Simulation summary

crystal & symmetry & system & experimental value & functional & remark & result \\
\hline
Im-3m W (110)/Fm-3m BaF$_{2}$ (111) stack, lattice match 2 & - & - & - & r2SCAN+rVV10 & - & shortest distance across 2.08 Å; interface dipole 1.40 eV \\
cubic boron antimonide (BSb) & F-43m, No. 216 & - & - & HSE06+D3 & - & calculated band gap 1.18 eV \\
triclinic C$_{4}$H$_{10}$O & P1, No. 1 & - & volume 7.99 Å³/atom (110 K, diffraction) & r2SCAN+rVV10 & - & volume 7.3 Å³/atom \\
Cu3GaTe4 & R3m & - & - & r2SCAN+rVV10 & - & states at Fermi level with spin-orbit coupling 0.52 per eV per atom \\
Rh(111) on In2O3(01−12) (corundum structure) & - & - & - & r2SCAN+rVV10 with HSE06 band edges & - & electron barrier 0.10 eV \\
tetragonal Y$_{2}$Ni$_{3}$PdP$_{4}$ & P-4m2, No. 115 & - & - & r2SCAN meta-GGA & - & plasma frequency 3.86 eV; rms Fermi velocity 5.22 ×10⁵ m/s; resistivity times mean free path 18.3 ×10⁻¹⁶ Ω m²; lowest plasma frequency 2.88 eV; highest plasma frequency 4.26 eV; resistivity times mean free path along best axis 14.5 ×10⁻¹⁶ Ω m² \\
tetragonal Co$_{2}$PtAl$_{3}$ & P4/mmm, No. 123 & - & - & r2SCAN meta-GGA & - & density of states within about 0.2 eV of the Fermi level 0.291 states/eV per atom; shear modulus (Hill average) 108.2 GPa; Young's modulus (Hill average) 275.5 GPa; elastic constant C11 381.3 GPa; elastic constant C12 78.99 GPa; elastic constant C13 158.4 GPa \\
rhombohedral Zn$_{5}$STe$_{4}$ & R3m, No. 160 & sheared by +2.25% between the [11-20] and [0001] axes & - & DD-r2SCANH & - & calculated band gap 1.67 eV \\
Ag2ZnF8 & P21/c & at 300 K & - & r2SCAN meta-GGA & - & frequency below which heat is carried (50%) 38 cm-1; frequency below which heat is carried (90%) 140 cm-1 \\
monoclinic Ba$_{6}$IrAu & C2/m, No. 12 & - & - & r2SCAN+rVV10 & metallic, and in good metals electrons carry most of the heat & bulk over shear modulus 1.64; longitudinal sound speed 2.12 km/s; transverse sound speed 1.23 km/s; mean sound speed 1.36 km/s; Debye temperature 110 K; minimum lattice thermal conductivity 0.19 W/(m K) \\
rhombohedral barium hexafluorostannate & R3̄m & - & - & SevenNet-l3i5 (machine-learned potential) & - & lowest optical phonon at the zone centre (negative if imaginary) -25.46 cm⁻¹ \\
trigonal CaSn$_{2}$Se$_{3}$ & P-3m1, No. 164 & - & - & DFT-LDA & without LO-TO splitting & top optical phonon 214 cm-1 \\
orthorhombic LaZn$_{4}$Ga$_{2}$ & Cmmm, No. 65 & - & - & r2SCAN meta-GGA & - & states at the Fermi level 0.30 per eV per atom \\
rhombohedral strontium nitride fluoride (Sr$_{2}$NF) & R3m, No. 160 & - & - & r2SCAN meta-GGA & - & field gradient Vzz (N) 0.55 ×10²¹ V/m²; field gradient's asymmetry (N) 0.00; quadrupole coupling size (N) 0.272 MHz; highest NQR line (N) 0.204 MHz; field gradient Vzz (F) -1.03 ×10²¹ V/m²; field gradient's asymmetry (F) 0.00 \\
monoclinic LaInGeS$_{4}$ & P2$_{1}$, No. 4 & Ge vacancy & - & HSE06 hybrid DFT & - & transition level below conduction band (-1/-2) 1.62 eV \\
Ni2Pt5Zn & Pbam & - & - & r2SCAN meta-GGA & - & sizes of spin moments (with spin-orbit coupling, Ni) 0.90 μB; sizes of spin moments (with spin-orbit coupling, Pt) 0.20 μB; net spin moment (with spin-orbit coupling) 2.65 μB per formula unit \\
orthorhombic Mg$_{3}$Nb$_{2}$O$_{8}$ & Cmce, No. 64 & evaluated at temperature T = 600 K & - & r2SCAN meta-GGA & - & frequency below which heat is carried (50%) 75 cm-1; frequency below which heat is carried (90%) 220 cm-1 \\
rhombohedral TaNb$_{3}$S$_{8}$ & R-3m, No. 166 & - & - & r2SCAN+rVV10 & - & elastic constant (C11) 162 GPa; elastic constant (C12) 40.6 GPa; elastic constant (C13) 10.5 GPa; elastic constant (C33) 49.5 GPa; elastic constant (C44) 7.7 GPa; elastic constant (C14) 0.1 GPa \\
NiSe3O9 & Cc & - & - & r2SCAN+U & - & energy above hull 59 meV/atom; density 3.91 g/cm³ \\
rhombohedral KNdS$_{2}$ & R-3m, No. 166 & Nd vacancy & - & r2SCAN+rVV10 with HSE06 band edges & further charges may be stable & zero phonon line (electron capture at charge -2) 1.57 eV; relaxation energy (electron capture at charge -2) 0.61 eV; mean phonon energy (electron capture at charge -2) 23 meV; lower bound on the Huang Rhys factor (electron capture at charge -2) 26.8; classical barrier to nonradiative capture (electron capture at charge -2) 0.37 eV; emission peak if radiative (electron capture at charge -2) 0.96 eV \\
hexagonal Cu$_{6}$ZnGe & P-6m2, No. 187 & - & - & DFT (PBEsol) & - & density 9.02 g/cm³; energy above competing phases 1 meV/atom; states at Fermi level 0.30 per eV per atom \\
cubic YP$_{2}$O$_{7}$ & Pa-3, No. 205 & - & - & r2SCAN meta-GGA & - & log moment slope with log volume 0.14; hydrostatic bulk modulus 91.4 GPa \\
hexagonal calcium chloride hydroxide (Ca(OH)Cl) & P6$_{3}$mc, No. 186 & N-for-O substitution & - & r2SCAN with HSE06 band edges & - & unpaired electrons (charge +3) 0.00; unpaired electrons (charge +2) 1; unpaired electrons (charge +1) 0.00; unpaired electrons (charge 0) 1; unpaired electrons (charge -1) 0.00 \\
tetragonal trizinc diarsenide (Zn$_{3}$As$_{2}$) & I4$_{1}$/acd, No. 142 & - & - & r2SCAN+rVV10 & - & bulk modulus 65 GPa \\
orthorhombic RbMnAuS$_{2}$ & Cmme, No. 67 & - & - & r2SCAN+rVV10 & - & sizes of spin moments (with spin-orbit coupling, Mn) 4.04 μB \\
SrS2 & I4/mcm & P on S's site & - & r2SCAN with HSE06 band edges & further charges may be stable & zero phonon line (electron capture at charge 0) 1.59 eV; relaxation energy (electron capture at charge 0) 0.52 eV; mean phonon energy (electron capture at charge 0) 38 meV; lower bound on the Huang Rhys factor (electron capture at charge 0) 13.8; classical barrier to nonradiative capture (electron capture at charge 0) 0.55 eV; emission peak if radiative (electron capture at charge 0) 1.07 eV \\
rhombohedral Li$_{4}$BaBi$_{2}$ & R-3m, No. 166 & - & - & MVS & - & mean electron mass 0.41 m_e \\
melt-quenched amorphous Si$_{42.86}$N$_{57.14}$ & - & F-for-N substitution, mean across sites, Fermi energy at the valence band edge, with molecular F$_{2}$ and molecular N$_{2}$ as reference states & - & HSE06 hybrid DFT & this method failed its lab check in oxides; a learned potential made the glass; a lower structure may be missing; the carrier often lies away from the defect & formation energy (charge +1) -1.21 eV; formation energy (charge -1) 2.29 eV \\
tetragonal BaAg$_{2}$Hg$_{2}$O$_{4}$ & P4/nbm, No. 125 & - & - & r2SCAN+SOC & - & undoped conductivity over relaxation time (a, 900 K) 0.0011 ×10¹⁸ per Ω m s; undoped conductivity over relaxation time (c, 900 K) 0.0013 ×10¹⁸ per Ω m s \\
cubic Sc$_{12}$Co$_{6}$Bi & Im-3, No. 204 & - & - & r2SCAN meta-GGA & - & colour CIELAB (L*) 78; colour CIELAB (a*) 0.00; colour CIELAB (b*) -1; colour CIELAB (C*) 1 \\
2H-tungsten disulphide & - & C-for-S substitution & - & r2SCAN+rVV10 with HSE06 band edges & further charges may be stable & zero phonon line (electron capture at charge 0) 0.92 eV; relaxation energy (electron capture at charge 0) 0.07 eV; emission peak if radiative (electron capture at charge 0) 0.85 eV; emission width at 300 K (electron capture at charge 0) 0.15 eV \\
I4$_{1}$/amd TbAsO$_{4}$ (100) covered by P6$_{3}$/mmc AuSn (10-11) & - & - & - & r2SCAN+rVV10 with HSE06 band edges & this method failed a lab check: a barrier's change between two metals on one substrate; 4f levels left out & electron barrier 1.42 eV; hole barrier 4.58 eV \\